Computed values

MgCu₂As₂ [#139] by DFT (r2SCAN) → formation energy -0.08 eV/atom
Cu₃GaIr₄Os₂Ta₂S₁₆ [#121] by hybrid DFT (HSE06) → formation energy -0.65 eV/atom
GdRu₂SiC [#63] by DFT (r2SCAN) → formation energy -0.66 eV/atom
CrRh₄Pt [#47] by DFT (r2SCAN) → formation energy -0.09 eV/atom
CaNb₂Ir₂ [#139] by DFT-LDA → formation energy -0.42 eV/atom
PdRh₂Al₃ [#164] by DFT (PBEsol) → formation energy -0.98 eV/atom
monoclinic KClO₃ [#11] by HSEsol → formation energy -0.78 eV/atom; vs experiment: formation enthalpy = -0.8244 eV/atom (298.15 K, National Bureau of Standards evaluation of thermochemical measurements)
Na₂Ca₃PaTe₆ [#12] by r2SCAN+rVV10 → formation energy -1.54 eV/atom